Computed values

We ran PBEsol, Reuss's bound at 300 K on Rb2Lu3AuO6 (space group R-3m) and found that its Reuss bulk modulus at 300 K by PBEsol is 95 GPa.
We ran r2SCAN on AuGaGd (space group Imm2) and found that its energy of formation is -0.9 eV per atom.
Experiment gives MgS (Fm-3m) a volume of 17.61 Å³/atom (diffraction). We ran LDA on rock-salt magnesium sulfide (space group Fm-3m) and found that its volume is 17 Å³ per atom.
When AsBiCa6N2 (space group Fm-3m) is calculated with HSE06, the theoretical least direct gap is 1.28 eV.
We ran PET-OMAD-S+D3(BJ) (machine-learned potential) on InAlN2 (space group R3m) (+3% biaxial strain in the (0001) plane) and found that its energy relative to the unstrained cell is 21.79 meV/atom and its mean in-plane stress, positive in tension is 8.760 GPa.
When unstrained GaN (P63mc) is measured, the band gap is 3.39 eV (300 K). We ran PBEsol on gallium nitride (-2.25% (0001) biaxial strain, out-of-plane dimension fixed) and found that its theoretical smallest direct gap is 2.088 eV.
When CoCuO6TlW (space group P1) is calculated with r²SCAN+U, the density is 7.27 g/cm³ and the energy above competing phases is 112 meV/atom.
When lanthanum fluoride (space group P6_3/mmc) is calculated with HSE06, the net moment is 0.0 μB per atom.
In experiments on Ta (Im-3m), the volume is 18.01 Å³/atom (diffraction). We ran r2SCAN on body-centered cubic tantalum and found that its volume is 18 Å³ per atom.
When Zr2OsN2 (space group I4/mmm) is calculated with r2SCAN, the net moment is 0.0 μB per atom.
We ran PBEsol, for the best-conducting or the mean polarisation on CHf4N3 (space group I4/mmm) (wavelength: 800, thickness: 10) and found that its energy of the lowest plasmon for the best-conducting or the mean polarisation is 2.75 eV.
When LiMg2P2Pt2 (space group P-4m2) is calculated with r2SCAN, the density is 7.80 g/cm³, the energy above competing phases is 212 meV/atom, the cohesive energy is 3.96 eV/atom and the states at Fermi level is 0.20 per eV per atom.